DFT results

* TlSe (Fm-3m): r2SCAN density 8.65 g cm⁻³, ΔE vs. competing phases 44 meV per atom, E_coh per atom 2.64 eV/atom, total DOS at the Fermi energy 0.57 per eV per atom; vs expt.: TlSe (tetragonal, I4/mcm): density 8.2 g/cm³
* α-B3LaO6: r2SCAN+rVV10 minimum optical vibrational frequency 109 cm-1, maximum zone-center phonon frequency with LO-TO splitting 1559 cm-1, total hyperbolic bandwidth 738 cm-1, frequency of the softest polar mode 146 cm-1
* MnRuP (manganese ruthenium phosphide) (P-62m): PBE ΔEf -0.5 eV/atom
* PtSnO4 (platinum tin oxide) (P2_1/c): HSE06 theoretical band gap 2.7 eV
* B4SbP3 (P-43m): PET-OMAD-S (machine-learned potential) volume per atom 13 Å^3/atom
* Dy2HgSn (Fm-3m): a learned potential, quasi-harmonic to first order, on a structure that the potential relaxed and DFT didn't mean linear thermal expansivity at 300 K calculated with a machine-learned force field (MLFF) 15.0 ppm/°C, average coefficient of linear thermal expansion between 300 and 1000 K from a machine-learned interatomic potential 15.2 ppm/°C, MLIP-predicted mode-averaged Gruneisen parameter at T = 300 K 1.96, αV KT (300 K, ML potential) 3.18 MPa/K, linear thermal expansion coefficient along the a axis at 300 K from a machine-learning potential 15.0 ppm/°C, linear thermal expansion coefficient along the b axis at 300 K from a machine-learned potential 15.0 ppm/°C
* Ca3N2 (calcium nitride) (R-3c): r2SCAN volume per atom 18 Å^3/atom
* CsNaS (cesium sodium sulfide) (P4/nmm), at 1 GPa: HSE06@PBE theoretical minimum direct band gap 3.805 eV
* zinc-doped GaAs with a dopant concentration of 10^18.75 cm⁻³, annealed at 350 °C after growth at 550 °C, an anion share of 0.8 and a hydrogen partial pressure of 10^−3.5 bar: VASP (PBEsol with hybrid band edges) common logarithm of the number of holes per cubic centimeter 18.75, log₁₀ of the concentration of compensating charges in cm⁻³ 15.77, chemical-potential supersaturation -0.289 eV
* Cu2MoSe4 (copper molybdenum selenide) (I-42m): r2SCAN+rVV10 density 5.51 g cm⁻³, E_coh per atom 3.98 eV/atom
* C2N3Na (Pnma): r2SCAN+rVV10 density 1.81 g cm⁻³, ΔE vs. competing phases 154 meV per atom, E_coh per atom 5.27 eV/atom
* MgGaGe (P4/nmm): r2SCAN, from the optical spectrum free-carrier plasma energy 7.23 eV
* ThOs2Si2 (I4/mmm), no spin: r2SCAN ΔEf -0.8 eV/atom
* ClHgI (Pmc2_1): HSE06 theoretical band gap 2.2 eV
* intermetallic Fe3Pt (P4/mbm), double counting: fixed, kelvin: 600: PBEsol+DMFT at 600 K with a fixed double counting, paramagnetic theoretical paramagnetic-phase band gap from dynamical mean-field theory 0.0 eV, maximum persistent local magnetic moment along one axis in the paramagnetic state (DMFT) 2.3 μB, maximum DMFT instantaneous local moment √⟨m_z²⟩ 2.66 μB
* BaFe3Ge5 (barium iron germanide) (P6/mmm): r2SCAN density 6.17 g cm⁻³, E_coh per atom 4.12 eV/atom, total DOS at the Fermi energy 0.353 per eV per atom
* AgGaSe4Si (I-4): TASK theoretical Eg^dir − Eg (TASK) 0.09 eV
* TaMoS4 (Pm), sheet, 1 layer: optB88-vdW cleavage energy Ecl 0.5 J/m²
* Co2CrO6 (cobalt chromium oxide) (C2/m): PBEsol, harmonic lowest non-acoustic phonon frequency at Γ using the PBEsol functional (negative values denote imaginary modes) 148 cm-1, PBEsol maximum zone-center phonon frequency without the nonanalytic term 732 cm-1, lowest phonon frequency at cell-doubling q-points (PBEsol, negative if imaginary) 71 cm-1, most negative imaginary-mode wavenumber calculated with the PBEsol functional (0 if none) 0 cm-1, maximum phonon frequency (PBEsol) 735 cm-1, ⟨ωph⟩ from PBEsol 432 cm-1
* ZnSe (zinc selenide), +2% biaxial strain in the (111) plane, other dimensions held: GW (G₀W₀@PBE) theoretical minimum direct band gap 2.109 eV; vs expt.: unstrained ZnSe (F-43m): band gap 2.82 eV
* Ba2FeO6Sb (Cmmm): r2SCAN+U magnetization M 0.0 μB per atom
* PdPtS2 (Pmm2), (110) surface, 15.1 Å film: PBEsol surface electron affinity 5.3 eV
* KFeO3 (potassium iron oxide) (Fd-3m): PBE ΔEf -1.2 eV/atom
* LiMn2O4 (lithium manganese oxide) (Imma): r2SCAN+U theoretical direct band gap 1.06 eV; vs expt.: LiMn2O4 (Fd-3m): band gap 1.2 eV
* SnP3 (tin phosphide) (R-3m): r2SCAN, from the optical spectrum free-carrier plasma energy 3.69 eV
* (110)-oriented Fe surface (Fm-3m), 3.6 Å film: LDA (remark: doubtful) electronic density of states near the Fermi level (within about 0.2 eV) 2.264 states/eV per atom
* intermetallic BaZnAl (Imm2): r2SCAN magnetization M 0.0 μB per atom
* CaNiF6 (calcium nickel fluoride) (R-3): r2SCAN ΔEf -2.7 eV/atom
* LaYAl2O6 (lanthanum yttrium aluminum oxide) (P2_1/m): r2SCAN density 5.93 g cm⁻³, ΔE vs. competing phases 28 meV per atom, E_coh per atom 6.83 eV/atom
* ThTe (thorium telluride) (Pm-3m): r2SCAN room-temperature resistivity 9 μΩ-cm
* intermetallic MnZn (I4_122): r2SCAN volume per atom 14 Å^3/atom; vs expt.: MnZn (Pm-3m): volume 14.47 Å³/atom (diffraction)
* Cs12Cr5O16F7 (R-3m): r2SCAN+U (remark: the magnetic order is undecided) largest local moment 2.42 μB, magnetization 0.04 T, energetic preference for ferromagnetism over the lowest-lying alternative ordering 0.0 meV per magnetic atom